Simulation summary

## VWNbC$_{3}$ (space group No. 44)
PET-OMat-S (machine-learned potential) results
lowest zone-center optical phonon frequency (negative if imaginary): 60.10 1/cm

## La2Ni4ZnGa3 (space group P-4m2)
r²SCAN results
volume per atom: 17.3 Å3/atom

## ScCu$_{6}$In$_{6}$ (space group No. 71)
r²SCAN results
lightness (L*): 83
CIE a*: -1
CIELAB b* (+ yellow, − blue): -5
chroma (C*$_{ab}$): 5

## Sb3S4Cl (space group C2/m), (100) surface
r²SCAN results
surface ionization potential: 6.51 eV

## ZnZrNb2O8 (space group P2)
r²SCAN results
remark: signs depend on the cell's orientation
e14 coefficient: -0.36 C/m²
e16 coefficient: -1.03 C/m²
e21 coefficient: -0.48 C/m²
e22 coefficient: -0.72 C/m²
e23 coefficient: -0.45 C/m²
e25 coefficient: -0.86 C/m²

## KInTe$_{2}$ (space group No. 140)
HSE06 results
volume per atom: 35.4 Å3/atom
experiment: volume = 33.53 Å³/atom (diffraction)

## CrP3O9 (space group P21/c), (010) surface, ending in O over PO, from the bulk band edges
HSE06 results
surface ionization potential: 9.55 eV

## SrLaAg$_{2}$As$_{2}$ (space group No. 164)
r²SCAN results
formation energy per atom: -0.92 eV/atom

## monoclinic V$_{2}$O$_{3}$
r²SCAN+U results
energy above the ground-state hull: 0.0 meV/atom
density: 4.91 g/cm^3
experiment: V2O3 (corundum, R-3c): density = 4.87 g/cm³ (given as specific gravity)

## Ce3MnBi5 (space group P63/mcm)
r²SCAN+rVV10 results
formation energy per atom: -0.75 eV/atom

## W3Mo4 (space group I4/mmm)
r²SCAN results
ratio of absorption cross-section to particle volume for a small sphere suspended in water at wavelengths of 400 to 700 nm: 9.3 μm²/μm³
ratio of absorption cross-section to particle volume for a small sphere suspended in water at wavelengths of 700 to 1350 nm: 5.0 μm²/μm³

## Nb5Pt3 (space group P-4m2)
GGA-PBEsol results
mean density of states in a window of roughly ±0.2 eV centred on E$_{F}$: 1.198 states/eV per atom

## HoCrTeO$_{6}$ (space group No. 163)
HSE06 results
remark: 4f levels left out
calculated direct band gap: 4.67 eV
bandgap calculated with spin–orbit coupling (SOC): 4.48 eV

## MoPd$_{5}$Ag$_{2}$ (space group No. 139)
r²SCAN results
shear elastic modulus: 64.1 GPa
Young's modulus E: 170 GPa
Poisson's ratio: 0.33
density: 11.3 g/cm^3
bulk modulus: 166 GPa
A^U: 0.46

## YMoSi (space group No. 62)
r²SCAN results
volume per atom: 19.1 Å3/atom

## Cu(111) on a zinc blende-type BP(110) substrate
r²SCAN+rVV10 results
remark: this method failed its lab check
W$_{sep}$: 2.36 J m⁻²
work of adhesion (lesser of the work of separation and twice the metal surface energy): 2.36 J m⁻²
angle of contact: 74 °